{"compound": "ZrO₂", "system": "vacancy-assisted diffusion of substitutional Hf on Zr sites, monoclinic, q=-4", "method": "RPA+ on HSE06's orbitals", "remark": "this method missed its lab check", "[0 0 1] migration barrier [eV]": 2.94}
{"compound": "GdTi0.25Mn0.75O3", "space_group": "Pnma", "system": "random alloy", "method": "r2SCAN+U", "heat of formation [eV per atom]": -3.17}
{"compound": "PdVSe4", "space_group": "C2/m", "method": "r2SCAN+rVV10", "average volume per atom [A^3/atom]": 20.5}
{"compound": "SnAlGa₅", "space_group": "P4/mmm", "system": "neutral C in an interstitial position (Cᵢ), supercell of 28 atoms", "method": "LDA", "density of states within about 0.4 eV of the Fermi energy [states/eV per atom]": 0.428}
{"compound": "UN2", "space_group": "Fm-3m", "system": "holes", "method": "HSE06 + SOC", "highest power factor normalised by the relaxation time at 300 K [×10¹⁰ W/(m K² s)]": 48, "highest power factor normalised by the relaxation time at 600 K [×10¹⁰ W/(m K² s)]": 110, "highest power factor normalised by the relaxation time at 900 K [×10¹⁰ W/(m K² s)]": 160}
{"compound": "PdCoRhV", "space_group": "Pmmm", "method": "r2SCAN", "remark": "doubtful: it includes the strain energy of another functional's geometry", "heat of formation [eV per atom]": -0.21}
{"compound": "Sc₃YO₆", "space_group": "Ia3̄", "system": "gap: G0W0", "method": "G₀W₀@r2SCAN", "theoretical E_g^dir (G0W0, no excitonic effects) [eV]": 6.32}
{"compound": "Mn₂Si", "space_group": "Pnma", "method": "r2SCAN", "magnetisation μ_0M [T]": 1.72, "P(E_F) [%]": -35}
{"compound": "Hg₂CeRbI₈", "space_group": "P1̄", "method": "r2SCAN+U", "mean Bader effective charge Q_B of Rb [e]": 0.86, "mean Bader effective charge Q_B of Ce [e]": 1.86, "mean Bader effective charge Q_B of Hg [e]": 0.48, "mean Bader effective charge Q_B of I [e]": -0.46}
{"compound": "Nb₈PbCa₇F₄₈", "space_group": "R3m", "method": "r2SCAN", "remark": "the magnetic order is undecided", "largest local moment [μ_B]": 0.49, "magnetisation μ_0M [T]": 0.08, "min(E_non-FM) − E_FM [meV per magnetic atom]": 0.0}
{"compound": "BaAg3Ge", "space_group": "I4mm", "method": "r2SCAN", "interband imaginary permittivity ε″ at 0.5 eV": 12, "interband imaginary permittivity ε″ at 0.75 eV": 39, "interband imaginary permittivity ε″ at 1 eV": 27, "interband imaginary permittivity ε″ at 1.25 eV": 19, "interband imaginary permittivity ε″ at 1.5 eV": 17, "interband imaginary permittivity ε″ at 2 eV": 20}
{"compound": "Au₄CuMg₂", "space_group": "I4/mmm", "method": "r2SCAN", "bare Drude plasma energy [eV]": 6.40, "smallest principal value of unscreened ħω_p [eV]": 6.11, "localized surface plasmon resonance quality factor −ε_1/ε_2 at 633 nm": 1.2, "absorptance averaged over the solar spectrum in the opaque limit [%]": 23, "fraction of daylight transmitted by a 10-nm-thick film [%]": 31, "spectral extent of optical hyperbolicity [eV]": 0.00}
{"compound": "GaRh₂Mg", "space_group": "P4/mmm", "method": "r2SCAN", "interband imaginary permittivity ε″ at 0.5 eV": 17, "interband imaginary permittivity ε″ at 0.75 eV": 15, "interband imaginary permittivity ε″ at 1 eV": 15, "interband imaginary permittivity ε″ at 1.25 eV": 15, "interband imaginary permittivity ε″ at 1.5 eV": 16, "interband imaginary permittivity ε″ at 2 eV": 16}
{"compound": "SrMgSn(PO4)2", "space_group": "P-1", "method": "r2SCAN", "absolute value of eQV_zz/h at the magnesium nucleus [MHz]": 10.4, "highest NQR transition frequency for Mg [MHz]": 2.95, "V_zz at the Sn nucleus [×10²¹ V/m²]": -25.1, "quadrupole asymmetry parameter for tin": 0.18}
{"compound": "Sn₄Cu₃PtSr₂", "space_group": "P4̄m2", "method": "r2SCAN", "spectral extent of optical hyperbolicity [eV]": 0.00, "absorptive part ε_2 of the interband dielectric function averaged from 800 to 2500 nm": 33}
{"compound": "ZnY₃Te₂", "space_group": "Immm", "method": "r2SCAN+rVV10", "density of states at the Fermi level [per eV per atom]": 0.49}
{"compound": "CsIrWO6", "space_group": "Imma", "method": "r2SCAN", "net magnetization [μB per atom]": 0.00}
{"compound": "RbNdSiSe4", "space_group": "P21/m", "method": "r2SCAN+rVV10", "average volume per atom [A^3/atom]": 29.1}
{"compound": "Rb2SnBr2Cl2", "space_group": "I4/mmm", "method": "r2SCAN+rVV10 shifted to the HSE06 gap", "refractive index extrapolated to infinite wavelength": 1.99, "clamped-ion dielectric permittivity ε(∞)": 3.94, "index of refraction n for 589 nm light": 2.24, "optical anisotropy Δn in the long-wavelength limit": 0.137, "birefringence value (Δn) at λ = 589 nm": 0.392, "E_onset (direct absorption, α = 1/μm) [eV]": 1.91}
{"compound": "SnBiSe3", "space_group": "R-3", "system": "-0.8% biaxial strain in the (0001) plane", "method": "r2SCANh", "theoretical direct gap E_g,dir [eV]": 0.874}
{"compound": "cubic TiC(100) on orthorhombic TlI(010)", "method": "r2SCAN+rVV10 with HSE06 band edges", "remark": "this method failed a lab check: a barrier's change between two metals on one substrate", "E_F − E_v at the interface [eV]": 1.05}
{"compound": "(130) Zr₃LaN₅ surface", "space_group": "Cmcm", "method": "r2SCAN", "surface energy per unit area [J m-2]": 1.26}
{"compound": "CuMoZr₂", "space_group": "Fm3̄m", "method": "HSE06", "lowest q = 0 optical phonon frequency ν_opt (minus sign if imaginary) [cm^-1]": 151.8}
{"compound": "NiAs-type FeSb", "space_group": "P6₃/mmc", "method": "r2SCAN", "remark": "another defect is cheaper", "lowest energy change on exchanging the positions of two dissimilar atoms [eV]": 3.43}
{"compound": "ZrMnSb2", "space_group": "P-3m1", "method": "r2SCAN + SOC", "magnetocrystalline anisotropy coefficient [MJ/m³]": -1.20, "magneto-crystalline anisotropy energy E_MCA [meV per magnetic atom]": -0.70, "spin-only magnetisation [T]": 0.53}
{"compound": "Ni₂La₂GeSi", "space_group": "P6̄m2", "method": "PBEsol", "unit cell dimension a [Å]": 4.051, "lattice parameter c [Å]": 8.534, "theoretical density [g/cm^3]": 6.791, "mean nearest-neighbor separation [Å]": 2.609}
{"compound": "Ag₃PS₄", "space_group": "P4̄3m", "system": "(111) plane strained biaxially by +0.5%", "method": "SOGGA11", "average volume per atom [A^3/atom]": 24.7, "experiment": "unstrained Ag3PS4 (Pmn21): volume = 21.32 Å³/atom (diffraction)"}
{"compound": "Ag2HgGeS2Se2", "space_group": "Fmm2", "system": "(110) surface, 5.8 Å film", "method": "PBEsol", "theoretical bandgap energy [eV]": 1.15}
{"compound": "LaSi/Ge(110) Schottky junction", "method": "r2SCAN", "interfacial energy [J m-2]": -0.89}
{"compound": "SrAsH", "space_group": "R3m", "method": "r2SCAN", "energy above the convex hull [meV/atom]": 0.0, "cohesive energy E_c [eV per atom]": 3.21, "theoretical density [g/cm^3]": 4.05}
{"compound": "NbTlOBr₄", "space_group": "C2", "method": "r2SCAN and r2SCAN+rVV10", "remark": "signs depend on the cell's orientation", "r22^ion [pm/V]": 7.46, "r43^ion [pm/V]": 3.91, "r32^ion [pm/V]": 0.35, "r12^ion [pm/V]": 1.42, "r61^ion [pm/V]": 1.17, "r63^ion [pm/V]": -1.66}
{"compound": "InAlY₂Br₈", "space_group": "P1̄", "method": "optB86b-vdW", "remark": "doubtful: it includes the strain energy of another functional's geometry", "heat of formation [eV per atom]": -1.66}